{"compound": "rhombohedral La₂Ni₃Rh intermetallic", "space_group": "R3̄m, rhombohedral", "method": "r2SCAN", "resistivity times mean free path along worst axis [×10⁻¹⁶ Ω m²]": 16.9}
{"compound": "orthorhombic barium nickel arsenide Ba₂Ni₃As₄", "space_group": "Fmmm, orthorhombic", "method": "r2SCAN", "states at the Fermi level per eV per atom of its element (Ba 5d)": 0.28, "states at the Fermi level per eV per atom of its element (Ni 3d)": 0.71, "states at the Fermi level per eV per atom of its element (As 4s)": 0.010, "states at the Fermi level per eV per atom of its element (As 4p)": 0.42}
{"compound": "orthorhombic Mg₂ZrCu intermetallic", "space_group": "Cmcm, orthorhombic", "method": "PBEsol", "calculated band gap [eV]": 0.00}
{"compound": "hexagonal scandium nickel phosphide Sc₂NiP₂", "space_group": "P6₃/mmc, hexagonal", "method": "r2SCAN", "quadrupole coupling size (Ni) [MHz]": 11.9, "highest NQR line (Ni) [MHz]": 5.96}
{"compound": "monoclinic MnP₂O₇", "space_group": "P2₁/c, monoclinic", "system": "(010) surface plane, terminated by O over O", "method": "r²SCAN+U", "moment within spheres of topmost atoms (Mn) [μB]": 3.26}
{"compound": "cubic ZrIrPdAl intermetallic", "space_group": "F4̄3m, cubic", "method": "r2SCAN", "colour CIELAB (L*)": 68, "colour CIELAB (a*)": 1, "colour CIELAB (b*)": 4, "colour CIELAB (C*)": 5}
{"compound": "rhombohedral cesium barium niobium oxide Cs₂Ba₅Nb₆O₂₁", "space_group": "R3̄m, rhombohedral", "method": "r2SCAN", "mean surface energy of the equilibrium shape [J/m²]": 0.41, "share of the equilibrium shape on its main form of face [%]": 67, "flatness of the equilibrium shape": 3.57, "elongation of the equilibrium shape": 1, "formation energy of a 5 nm particle [eV per atom]": -2.966}
{"compound": "tetragonal strontium chromium arsenide SrCr₂As₂", "space_group": "I4/mmm, tetragonal", "system": "(103) surface plane, terminated by Cr over As", "method": "r2SCAN", "surface energy [J/m2]": 0.77}
{"compound": "tetragonal copper magnesium nickel oxide CuMg₃₀NiO₃₂", "space_group": "P4/mmm, tetragonal", "method": "r²SCAN+U", "elastic constant (C11) [GPa]": 292, "elastic constant (C12) [GPa]": 119, "elastic constant (C13) [GPa]": 98.3, "elastic constant (C33) [GPa]": 300, "elastic constant (C44) [GPa]": 149, "elastic constant (C66) [GPa]": 153}
{"compound": "monoclinic strontium yttrium gold selenide SrYAuSe₃", "space_group": "P2₁/m, monoclinic", "method": "HSE06+SOC", "undoped Seebeck coefficient with scattering by density of states (600 K) [μV/K]": -546, "undoped Seebeck coefficient with scattering by density of states (900 K) [μV/K]": -402}
{"compound": "monoclinic NbCoNi₆ intermetallic", "space_group": "C2/m, monoclinic", "method": "r2SCAN", "site moments (Nb) [μB]": -0.04, "site moments (Co) [μB]": 2.15}
{"compound": "Fr2PbBi2", "space_group": "C2/m", "method": "r²SCAN+rVV10", "electrons per atom (filled shells, Pb 6s)": 1.8, "band centre from the Fermi level (filled shells, Pb 6s) [eV]": -8.45, "electrons per atom (filled shells, Pb 6p)": 2.4, "band centre from the Fermi level (filled shells, Pb 6p) [eV]": -2.35, "electrons per atom (filled shells, Bi 6s)": 1.8, "band centre from the Fermi level (filled shells, Bi 6s) [eV]": -10.62}
{"compound": "MgHf4Co5", "space_group": "P4/mmm", "method": "r2SCAN", "plasma frequency [eV]": 3.01, "rms Fermi velocity [×10⁵ m/s]": 4.37, "resistivity times mean free path [×10⁻¹⁶ Ω m²]": 25.5, "lowest plasma frequency [eV]": 0.96, "highest plasma frequency [eV]": 3.62, "resistivity times mean free path along best axis [×10⁻¹⁶ Ω m²]": 17.7}
{"compound": "hexagonal MnSn intermetallic", "space_group": "P6/mmm, hexagonal", "system": "double counting: fixed, bands: pbesol, kelvin: 600", "method": "PBEsol+DMFT at 600 K with a fixed double counting, paramagnetic", "paramagnet's gap by DMFT [eV]": 0.0, "lasting local moment by DMFT [μB]": 2.84, "largest instantaneous local moment along one axis by DMFT [μB]": 3.18}
{"compound": "trigonal sodium lithium zinc sulfide NaLiZnS₂", "space_group": "P3m1, trigonal", "system": "+1.5% biaxial (0001) strain at constant perpendicular cell length", "method": "BLYP+D3", "calculated smallest direct gap [eV]": 1.881, "experimental value": "unstrained NaLiZnS2 (alloy, P-3m1): band gap 3.41 eV (UV-Vis transmission)"}
{"compound": "tetragonal calcium magnesium germanide CaMg₂Ge", "space_group": "P4/nmm, tetragonal", "method": "r2SCAN", "volume [Å³/atom]": 24.2}